Calculated properties

DFT-HSE06 gives In3GaP4 in P-43m a volume per atom of 24.3 Å^3/atom. DFT-r2SCAN gives ScRhBi in F-43m, no. 216 a r2SCAN plasma frequency of 4.39 eV, a line resistivity at 8 nm linewidth and 300 K (square cross-section, r2SCAN) of 46.0 uOhm cm, a phonon contribution to the resistivity at 77 K (Ziman formula, r2SCAN meta-GGA) of 5.25 uOhm cm, a temperature coefficient of the phonon-limited resistivity at 300 K in r2SCAN of 0.36 % per K, a Drude mean free time of electrons at 300 K from the r2SCAN functional of 8.3 fs and a maximum-to-minimum directional resistivity ratio from the r²SCAN functional of 1. r2SCAN with spin-orbit coupling predicts that inverse perovskite Ba3PbO in Pm-3m, no. 221 has an E_inv (r2SCAN, negative for inverted bands) of -0.76 eV. HSE06@PBE predicts that ordered Ga0.5In0.5N in P3m1, no. 156 has a calculated min. direct gap of 1.244 eV. As measured, Ga0.5In0.5N (alloy, wurtzite, P63mc) has a band gap of 1.75 eV (film, 295 K, optical absorption). a learned potential, which relaxed it where DFT didn't predicts that TiMoN2 in R3m, no. 160 has a MLFF-relaxed volume of 9.68 Å^3/atom, a formation energy ΔE_f predicted by a machine-learned interatomic potential (MLIP) for its own relaxed structure of -0.976 eV per atom and an energy above the hull after geometry optimization with a machine-learning force field alone of 146 meV per atom. DFT-PBE gives tetragonal PbTiO3 (remark: doubtful: it relaxed to a cell whose proportions differ from the given one's by over 8%) a volume per atom of 14.0 Å^3/atom. In the lab, PbTiO3 (P4mm) shows a volume of 12.63 Å³/atom (diffraction). PBEsol with the coupling to phonons predicts that Ac3Ir in P-3m1 has a γ of 13.26 mJ/(mol K²). r2SCAN+rVV10 gives Sr2AlNbO6 in Fm-3m, no. 225 a mass density of 5.54 g/cm^3, an E_hull (compound itself excluded from the hull) of -67 meV per atom and an atomisation energy per atom of 6.52 eV per atom.